{"formula": "Pd5IrTe12", "sg": "C2/m", "xc": "r2SCAN+rVV10", "atomic volume [Å^3/atom]": 25.6}
{"formula": "IrPtGe", "sg": "#189", "xc": "TM", "atomic volume [Å^3/atom]": 14.9}
{"formula": "YZrCo₂", "sg": "#38", "xc": "r2SCAN", "atomic volume [Å^3/atom]": 18.7}
{"formula": "LaPrCr2O8", "sg": "I-4m2", "xc": "r2SCAN+U", "atomic volume [Å^3/atom]": 14.8}
{"formula": "Li₂PdF₃Cl", "sg": "#38", "xc": "PBEsol", "atomic volume [Å^3/atom]": 13.8}
{"formula": "Ag2ZrF7", "sg": "C2/c", "xc": "r2SCAN", "atomic volume [Å^3/atom]": 12.0}
{"formula": "Hf₃N₄", "sg": "#166", "experiment": "Hf3N4 (I-43d): volume 10.75 Å³/atom (diffraction)", "xc": "r2SCAN+SOC", "atomic volume [Å^3/atom]": 12.0}
{"formula": "CsYIn₂Cl₆", "sg": "#146", "xc": "vdW-DF-cx", "remark": "doubtful: it relaxed to a cell whose proportions differ from the given one's by over 8%", "atomic volume [Å^3/atom]": 33.9}
{"formula": "InGa₃O₆", "sg": "#8", "xc": "SevenNet-0 (machine-learned potential)", "atomic volume [Å^3/atom]": 12.3}
{"formula": "RbMg₃ZnPAs₂", "sg": "#25", "xc": "LAK", "atomic volume [Å^3/atom]": 24.7}
{"formula": "Mg8Hg4Zn3BeS16", "sg": "I-4m2", "xc": "r2SCANh", "atomic volume [Å^3/atom]": 22.1}
{"formula": "Y₃Ag₂", "sg": "#127", "case": "non-spin-polarized", "xc": "r2SCAN+rVV10", "atomic volume [Å^3/atom]": 25.8}
{"formula": "L12 TiPt₃", "sg": "#221", "case": "+1% axial strain in the [111] direction", "experiment": "unstrained TiPt3 (Pm-3m): volume 14.80 Å³/atom (diffraction)", "xc": "PBEsol", "atomic volume [Å^3/atom]": 14.9}
{"formula": "PbNbNO2", "sg": "P4/mmm", "xc": "CHGNet 0.3.0 (machine-learned potential)", "atomic volume [Å^3/atom]": 13.8}
{"formula": "Pt₅Cu₄Ga", "sg": "#123", "xc": "r2SCAN", "atomic volume [Å^3/atom]": 13.7}
{"formula": "EuPdGe₃", "sg": "#107", "xc": "PBEsol", "atomic volume [Å^3/atom]": 19.5}